DFT (r2SCAN) gives Hf2Pt3Au (space group P4mm, no. 99) an absorptive part of the interband relative permittivity at 0.5 eV of 20, an absorptive part of the interband relative permittivity at 0.75 eV of 11, an absorptive part of the interband relative permittivity at 1 eV of 13, an absorptive part of the interband relative permittivity at 1.25 eV of 15, an absorptive part of the interband relative permittivity at 1.5 eV of 12 and an absorptive part of the interband relative permittivity at 2 eV of 7.2. DFT-PBEsol predicts that karrooite (MgTi2O5) (space group Cmcm) (-1.6% biaxial strain in the (010) plane) has a calculated direct band gap of 2.814 eV. In the lab, unstrained MgTi2O5 (pseudobrookite, Cmcm) shows a band gap of 3.4 eV. DFT (r2SCAN) predicts that Np5Ge4 (space group P63/mcm, no. 193) has a μ_0M of 1.20 T and a DOS spin polarization at E_F of 39 %. DFT (r2SCAN) predicts that FeCrN2 (space group I-42d) has a magnetization M of 0.50 Bohr magnetons per atom. DFT (r2SCAN) gives ZnGaGeAs3 (space group P2221, no. 17) a calculated direct band gap of 0.59 eV. DFT-PBEsol gives CoPt2 (space group I4/mmm) an electronic mean free path λ at T = 300 K weighted by contribution to the current of 32 nm and a net majority-spin polarisation of the electric current of 77 %. r2SCAN+rVV10 predicts that Ba2OSe (space group I-42d, no. 122) has a ΔH_f of -2.49 eV atom⁻¹. DFT (r2SCAN) predicts that Mn4AuZnN2 (space group Amm2, no. 38) has a ΔH_f of -0.42 eV atom⁻¹. DFT-PBEsol gives TiTaC2 (space group R3m, no. 160) (remark: without LO-TO splitting) an ω_max(Γ) of 721 cm-1. DFT (r2SCAN) gives a Be interstitial defect (Be(i)) in Hf2TiN (space group Immm, no. 71) a binding energy of a single interstitial Be atom of -1.58 eV, a volume change on inserting one Be atom of 9.2 Å^3 and a Δμ_tot of the cell upon incorporation of a single Be atom of 0.00 Bohr magnetons. vdW-DF3-opt2 gives wurtzite BeO (space group P63mc, no. 186) a longitudinal sound velocity of 11.9 km s⁻¹, a shear-wave speed of 7.27 km s⁻¹ and a Debye characteristic temperature of 1251 K. In experiments on it, the longitudinal speed of sound is 12.05 km/s (bromellite, polycrystal, 298 K, ultrasonic interferometry), the transverse speed of sound is 7.279 km/s (wurtzite, 298 K, Hill average from single-crystal constants, ultrasonic pulse) and the Debye temperature is 1173 K. hybrid DFT (HSE06) predicts that V (space group Im-3m, no. 229) (under uniaxial strain of +1.5% in the [111] direction, other dimensions fixed) has a calculated electronic band gap of 0.00 eV. Experiment gives unstrained V (Im-3m) a band gap of 0 eV (a metal, no gap). hybrid DFT (HSE06) predicts that Ga5NAs3P (space group R3m) (remark: doubtful: it includes the strain energy of another functional's geometry) has a ΔH_f of -0.29 eV atom⁻¹. r2SCAN+U predicts that SrLaMnNbO6 (space group Pc) has an elastic stiffness C46 of -0.2 GPa. DFT (r2SCAN) predicts that Zr2P3S (space group P4mm, no. 99) has a number of electrons in occupied 4d states per Zr atom of 3.0, a number of electrons in occupied 3p states per P atom of 3.5, an occupied P 3p band centre relative to E_F of -4.01 eV, a number of electrons in occupied 3p states per S atom of 4.6 and an occupied S 3p band centre relative to E_F of -4.68 eV. DFT (r2SCAN) predicts that Hf2CoAl3 (space group P63/mmc) has a μ_0M of 0.21 T and a DOS spin polarization at E_F of 68 %. DFT (r2SCAN) gives LiHoP4O12 (space group C2/c, no. 15) (at T = 300 K) a κ_ph of 2.8 W m⁻¹ K⁻¹, a lattice thermal conductivity without isotope scattering of 2.8 W m⁻¹ K⁻¹, a lattice thermal conductivity including grain-boundary scattering (100 nm grains) of 2.1 W m⁻¹ K⁻¹, a thermal diffusivity due to phonons of 1.3 mm²/s, a C_V per unit volume of 2.13 MJ/(m³ K) and a heat-capacity-weighted phonon–phonon linewidth in per cent of frequency of 1.7. DFT (r2SCAN) predicts that ScHfIr (space group Pnma, no. 62) has a Sc-site V_zz of -1.58 ×10²¹ V/m², a Sc-site field-gradient asymmetry parameter of 0.15, a magnitude of C_Q(Sc) of 8.42 MHz, a maximum scandium nuclear quadrupole resonance (NQR) frequency of 1.80 MHz, a Hf-site V_zz of 6.58 ×10²¹ V/m² and a Hf-site field-gradient asymmetry parameter of 0.77. DFT (r2SCAN) gives Heusler ZrPd2Al (space group Fm-3m, no. 225) (+3% (001) biaxial strain) a V/N of 16.8 Å3/atom. DFT (r2SCAN) gives La6FeCu2 (space group P21/c, no. 14) a partial DOS of La 5d states at E_F per eV and La atom of 1.07, a partial DOS of La 4f states at E_F per eV and La atom of 0.11, a partial DOS of Fe 3d states at E_F per eV and Fe atom of 0.65 and a partial DOS of Cu 3d states at E_F per eV and Cu atom of 0.063. r2SCAN+U+rVV10 predicts that CrBr2·2H2O (space group C2/m, no. 12) has an energy above the convex hull of 9 meV per atom and a density ρ of 3.27 g/cc. DFT (r2SCAN) predicts that LaTmS3 (space group Pnma, no. 62) has a mean Bader atomic volume of lanthanum of 20.6 Å^3, a mean Bader atomic volume of thulium of 14.4 Å^3 and a mean Bader atomic volume of sulfur of 27.5 Å^3. DFT (LDA) predicts that Y3AgAl3Si2 (space group P-62m, no. 189) has a ΔH_f of -0.68 eV atom⁻¹. DFT (r2SCAN) gives a randomly mixed alloy of PtxNi1−xGe (x = 0.5) (space group Pnma, no. 62) a ΔH_f of -0.36 eV atom⁻¹. DFT (r2SCAN) gives a randomly mixed alloy of (InxGd1−x)2O3 (x = 0.125) (space group Ia-3, no. 206) a V/N of 15.4 Å3/atom. DFT-PBEsol predicts that GeSb4Se4 (space group P-3m1, no. 164) (remark: doubtful: it includes the strain energy of another functional's geometry) has a ΔH_f of -0.18 eV atom⁻¹. hybrid DFT (HSE06) predicts that MgAl2SnO6 (space group R3) has a m_e* of 0.39 m0. HSE06+D3 predicts that C16H48Ge4In2P2 (space group P-1, no. 2) has a V/N of 10.4 Å3/atom. r2SCAN+rVV10 gives TiSnS2Se2 (space group C2/m, no. 12) (-0.8% (100) biaxial strain) a V/N of 22.7 Å3/atom. r2SCAN+rVV10 gives amorphous La61Zr39 oxide (remark: a learned potential made the glass; this method failed its lab check; its conductivities tend to be low) a κ_AF at 300 K of 0.817 W m⁻¹ K⁻¹ and a thermal diffusivity coefficient at 300 K of 0.362 mm²/s. DFT (r2SCAN) predicts that ScRh2Sb (space group I4/mmm, no. 139) has a B_0 of 171 GPa. r2SCAN with HSE06 band edges predicts that an O self-interstitial (O(i)) in gamma-Ca2SiO4 (space group Pnma, no. 62) has a donor level (+/0) above E_v of 0.98 eV, a donor level (+/0) below E_c of 4.95 eV, an acceptor level (0/−) above E_v of 2.60 eV, an acceptor level (0/−) below E_c of 3.33 eV, a double acceptor level (−/2−) above E_v of 3.36 eV and a double acceptor level (−/2−) below E_c of 2.57 eV.